{"formula": "ZnAl2S4 (spinel, Fd-3m, 56 atoms per cell, low-temperature form)", "source": "experimental", "unit cell volume": "996.4 Å³, or 17.79 Å³ per atom"}
{"formula": "LiPH2O2 (C2/m, Z = 4, 293 K, diffraction)", "source": "experimental", "unit cell volume": "308.7 Å³, or 12.86 Å³ per atom"}
{"formula": "Gd3InN (Pm-3m, Z = 1, diffraction)", "source": "experimental", "unit cell volume": "115 Å³, or 23.00 Å³ per atom"}
{"formula": "CuH12C6N4Cl2O4 (P21/c, Z = 2, 100 K, diffraction)", "source": "experimental", "unit cell volume": "582.9 Å³, or 10.05 Å³ per atom"}
{"formula": "H10PdC3N2Cl2 (Pbcm, 72 atoms per cell, 296 K, diffraction)", "source": "experimental", "unit cell volume": "774.1 Å³, or 10.75 Å³ per atom"}
{"formula": "LaAgIn (Imm2, 12 atoms per cell, X-ray diffraction)", "source": "experimental", "unit cell volume": "315.1 Å³, or 26.26 Å³ per atom"}
{"formula": "Co(OH)2 (brucite type, P-3m1, Z = 1)", "source": "experimental", "unit cell volume": "41.07 Å³, or 8.21 Å³ per atom"}
{"formula": "Cs2TiCl6 (Fm-3m, 36 atoms per cell)", "source": "experimental", "unit cell volume": "1071 Å³, or 29.74 Å³ per atom"}
{"formula": "SiC (cubic, F-43m, 8 atoms per cell)", "source": "experimental", "unit cell volume": "82.2 Å³, or 10.27 Å³ per atom"}
{"formula": "Na3Ag3W2O6F6 (R-3, hexagonal axes, Z = 3, diffraction)", "source": "experimental", "unit cell volume": "817.6 Å³, or 13.63 Å³ per atom"}
{"formula": "GdSnPt2 (P63/mmc, 8 atoms per cell, diffraction)", "source": "experimental", "unit cell volume": "161.2 Å³, or 20.15 Å³ per atom"}
{"formula": "KTaO3 (cubic perovskite, Pm-3m, Z = 1, X-ray diffraction)", "source": "experimental", "unit cell volume": "63.43 Å³, or 12.69 Å³ per atom"}
{"formula": "K2TeCl6 (Fm-3m, 36 atoms per cell, diffraction)", "source": "experimental", "unit cell volume": "1043 Å³, or 28.96 Å³ per atom"}
{"formula": "AlB2 (P6/mmm, Z = 1, polycrystal, 295 K, X-ray diffraction)", "source": "experimental", "unit cell volume": "25.41 Å³, or 8.47 Å³ per atom"}
{"formula": "Cs2NaYbCl6 (elpasolite (cubic K2NaAlF6 type), Fm-3m, Z = 4, powder X-ray diffraction)", "source": "experimental", "unit cell volume": "1217 Å³, or 30.43 Å³ per atom"}
{"formula": "Cs2Pb(ICl)2 (I4/mmm, 14 atoms per cell)", "source": "experimental", "unit cell volume": "600.2 Å³, or 42.87 Å³ per atom"}